Calculated properties

Q: What does r²SCAN+SOC give for Li₃MgLa₂Pd₄ (C222, orthorhombic)?
A: The computed bandgap energy is 0.00 eV.

Q: What does DFT-HSE06 give for bowieite (Rh₂S₃) (r2SCAN-optimized structure)?
A: The computed bandgap energy is 1.17 eV.
In the lab, it shows a band gap of 0.8 eV (300 K, thermal activation).

Q: What does SOGGA11-X give for Mg₂SnGeAs₄ (I-4, tetragonal)?
A: The computed bandgap energy is 2.92 eV.

Q: What does DFT-HSE06 give for Be₂SiO₄ (I-4, tetragonal)?
A: The computed bandgap energy is 8.09 eV.
Experimentally, Be2SiO4 (R-3) has a band gap of 8.5 eV (single crystal, 300 K, estimate from VUV reflection and luminescence excitation spectra).

Task: estimate the DFT-PBEsol result for VNb2CN2 (P-3m1).
Answer: computed bandgap energy 0.00 eV

Task: estimate the DFT-HSE06 result for Li₃CrO₄ (P2₁2₁2₁, orthorhombic).
Answer: computed bandgap energy 2.41 eV

Q: What does DFT-HSE06 give for Zr₄ZnAg₃In₄ (Imm2, orthorhombic)?
A: The computed bandgap energy is 0.00 eV.

Q: What does DSH give for Cu₂Al₂S₃Te (C2, monoclinic) (under biaxial strain of +2.25% in the (100) plane)?
A: The computed bandgap energy is 2.85 eV.

Q: What does DFT-HSE06 give for CrVO4 (Imma)?
A: The computed bandgap energy is 2.15 eV.
Measurements on CrVO4 (phase II) find a band gap of 2.6 eV.

Q: What does DFT-HSE06 give for CaEuAl₃O₇ (P2₁, monoclinic)?
A: The computed bandgap energy is 3.22 eV.

Q: What does DFT-HSE06 give for V(CO₃)₂ (C2/c, monoclinic)?
A: The computed bandgap energy is 2.42 eV.

Q: What does DFT-HSE06 give for Zr₆GeBi₂ (P-62m, hexagonal) (ordered, space group P-62m, 42% unlike pairs)?
A: The computed bandgap energy is 0.00 eV.